DFT results

* cubic Y3InN (Pm-3m, cubic): r2SCAN bulk modulus 92 GPa
* δ′-LiAl3 (Pm-3m, cubic): LDA bulk modulus 70 GPa
* BaRhRuO6 (P312): r2SCAN bulk modulus 96 GPa
* tetragonal TcTe2O6 (P4bm, tetragonal): r2SCAN bulk modulus 65 GPa
* rhombohedral Mg2LaTaO6 (R-3, rhombohedral): PBEsol bulk modulus 156 GPa
* orthorhombic Ba2PdPtIn4 (Amm2, orthorhombic): r2SCAN bulk modulus 48 GPa
* tetragonal MnCd2 (P4/mmm, tetragonal), constrained to the MnAl2 lattice: PBEsol bulk modulus 230 GPa
* cubic AgZnMn4Se8 (F-43m, cubic): r2SCAN bulk modulus 67 GPa
* CeNiC2 (Amm2): r2SCAN bulk modulus 140 GPa
* cubic LaAu3 (Fm-3m, cubic): r2SCAN bulk modulus 91 GPa
* orthorhombic LaRu2B6 (Immm, orthorhombic): r2SCAN bulk modulus 243 GPa
* tetragonal zirconium orthogermanate (I4_1/amd, tetragonal): r2SCAN bulk modulus 212 GPa [measured: ZrGeO4 (I41/a): bulk modulus = 238 GPa (high-pressure angle-dispersive powder X-ray diffraction)]
* orthorhombic Ca2LaPt2PdGe3 (Amm2, orthorhombic), constrained to the Ca2LaPt2PdSn3 lattice: PBEsol bulk modulus 45 GPa
* orthorhombic Pt3SiGe (Cmcm, orthorhombic): HSE06 bulk modulus 207 GPa
* triclinic Cs2In2(Te4O10)(TeO3)2 (P-1, triclinic): r2SCAN bulk modulus 33 GPa
* monoclinic La8Zn2Ga (C2/m, monoclinic): r2SCAN bulk modulus 35 GPa